DFT results

YSeH (P-6m2), +1.6% uniaxial strain along [11-20] / DFT (PBEsol) / unit-cell edge length c 3.841 angstrom / density ρ 5.791 g/cm^3 / average nearest-neighbor distance ⟨d_NN⟩ 2.425 angstrom / shortest Se nearest-neighbour distance 2.899 angstrom / longest Se bond length in the first coordination shell 2.935 angstrom / mean transverse normal strain -0.312 % [experiment: unstrained YSeH (P-6m2): c = 3.888 Å]
trigonal niobium hemicarbide (P-3m1, No. 164) / DFT (PBEsol) / formation energy -0.6 eV per atom [experiment: Nb2C (phase not stated): formation enthalpy = -45.4 kcal/mol, or -0.656 eV/atom (298 K)]
AlB2-type YB2 (P6/mmm) / DFT (PBE) / atomic volume 12 Å³ per atom [experiment: volume = 11.98 Å³/atom (diffraction)]
rhombohedral ScTlSe₂ (R-3m, No. 166) / r²SCAN+rVV10 / density ρ 6.59 g/cm^3 / energy above the lowest-energy combination of other phases -45 meV atom⁻¹ / cohesive energy per atom 4.45 eV per atom
t-hafnium(IV) oxide / DFT (PBE) / direction-averaged optical dielectric constant 5.024 / n_avg (long-wavelength limit, mean over directions) 2.241 / n_e − n_o -0.119 [experiment: HfO2 (phase not stated): electronic permittivity = 4 (refractive index squared), refractive index = 1.95 (infrared)]
rhombohedral MnNiAc₂O₆ (R-3, No. 148) / PBE+U / magnetic moment per atom 0.5 μB per atom
Cu3PSe4 (Pmn21) / hybrid DFT (HSE06) / calculated direct band gap 1.26 eV / density ρ 5.36 g/cm^3 [experiment: band gap = 1.35 eV (optical band gap)]
tetragonal In₂Ni (I4/mcm, No. 140) / DFT (r2SCAN) / lowest zone-centre optic mode frequency (negative when imaginary) 65.70 1/cm